Calculated properties

Q: What does DFT-r2SCAN give for Li2PdGa in F-43m?
A: The cell volume per atom is 13.8 A^3/atom.

Task: estimate the DFT-r2SCAN result for Fe5Mn in Cmmm, #65.
Answer: cell volume per atom 12.3 A^3/atom

Q: What does DFT-r2SCAN give for gamma-Zn11Pt2?
A: The cell volume per atom is 14.2 A^3/atom.

Q: What does DFT-r2SCAN give for Cu2CrGaO4 in C2/m?
A: The cell volume per atom is 10.9 A^3/atom.

Task: estimate the WC result for MgZnGeSe2S2 in C2.
Answer: cell volume per atom 22.7 A^3/atom

Task: estimate the r2SCAN+U result for ScCuAgCl6 in C2/c, #15.
Answer: cell volume per atom 23.2 A^3/atom

Q: What does DFT-r2SCAN give for Ti4Co3Cu in Pmmm?
A: The cell volume per atom is 13.6 A^3/atom.

Q: What does DFT-r2SCAN give for Mg9LaSr2 in R-3m, #166?
A: The cell volume per atom is 28.8 A^3/atom.

Task: estimate the DFT-PBEsol result for Ga2Sr2BaSi2 in Immm, #71.
Answer: cell volume per atom 27.3 A^3/atom

Experimentally, unstrained CuInS2 (I-42d) has a volume of 21.20 Å³/atom (diffraction).
Task: estimate the WC result for CuAu-type copper indium sulfide (+1% uniaxial strain along [110]).
Answer: cell volume per atom 20.9 A^3/atom

Experiment gives Al (Fm-3m) a volume of 16.60 Å³/atom (diffraction).
Task: estimate the EAM (force field) result for hcp aluminum.
Answer: cell volume per atom 16.8 A^3/atom

Task: estimate the PET-OMat-S (machine-learned potential) result for PdCo4Mn in P2/m, #10.
Answer: cell volume per atom 12.3 A^3/atom

Q: What does DFT-HSE06 give for InSe (indium monoselenide) in Pnnm, #58?
A: The cell volume per atom is 28.2 A^3/atom.

Task: estimate the optPBE-vdW result for Al4FeY2Ge2 in I4/mmm, #139.
Answer: cell volume per atom 18.8 A^3/atom

Task: estimate the r2SCAN+rVV10 result for AuRb5H4 in C2/m, #12.
Answer: cell volume per atom 29.3 A^3/atom

Task: estimate the DFT-r2SCAN result for AuPdSr2 in P21/m, #11.
Answer: cell volume per atom 28.4 A^3/atom

In experiments on RbBO2 (R-3c), the volume is 16.12 Å³/atom (293 K, diffraction).
Task: estimate the optB86b-vdW result for RbBO2 (rubidium metaborate) in R-3c, #167.
Answer: cell volume per atom 15.9 A^3/atom

Q: What does DFT-r2SCAN give for Cr4HgSe8 in F-43m, #216?
A: The cell volume per atom is 22.5 A^3/atom.

Task: estimate the DFT-r2SCAN result for Co3Mn in P4/mmm, #123.
Answer: cell volume per atom 11.6 A^3/atom

Q: What does DFT (LDA) give for WZr2Ge2Si4 in C222, #21?
A: The cell volume per atom is 15.4 A^3/atom.

Task: estimate the r2SCAN+U result for Cu2GdLiF8 in I422, #97.
Answer: cell volume per atom 11.9 A^3/atom

Task: estimate the DFT-HSE06 result for PtCo5 in Cmmm, #65.
Answer: cell volume per atom 12.6 A^3/atom

Task: estimate the DFT-r2SCAN result for Zn4S3Se in Amm2.
Answer: cell volume per atom 20.3 A^3/atom

Q: What does DFT-r2SCAN give for RbYbSe2 in R-3m?
A: The cell volume per atom is 29.6 A^3/atom.

Task: estimate the DFT-r2SCAN result for Zn2Hg2S3Te in R3m, #160 (+1% biaxial strain in the (11-20) plane).
Answer: cell volume per atom 25.0 A^3/atom

Q: What does DFT-r2SCAN give for PdPtSi in P4/nmm, #129?
A: The cell volume per atom is 14.6 A^3/atom.

In experiments on MnSb2O6 (P321), the volume is 11.73 Å³/atom (diffraction).
Q: What does r2SCAN+U give for trirutile manganese antimonate?
A: The cell volume per atom is 11.7 A^3/atom.

Measurements on AlLiSi4O10 (P2/c) find a volume of 13.37 Å³/atom (diffraction).
Q: What does DFT-r2SCAN give for AlLiSi4O10 petalite?
A: The cell volume per atom is 13.3 A^3/atom.

Q: What does DFT-r2SCAN give for Cu7Ni in Fm-3m, #225?
A: The cell volume per atom is 11.3 A^3/atom.

Q: What does DFT-r2SCAN give for AlF4 in I41/amd, #141?
A: The cell volume per atom is 11.3 A^3/atom.

Task: estimate the DFT-r2SCAN result for GaB2P3 in Imm2, #44.
Answer: cell volume per atom 14.1 A^3/atom

Q: What does DFT-PBEsol give for RhYH6 in R-3m, #166 (-1% uniaxial strain along [0001])?
A: The cell volume per atom is 7.8 A^3/atom.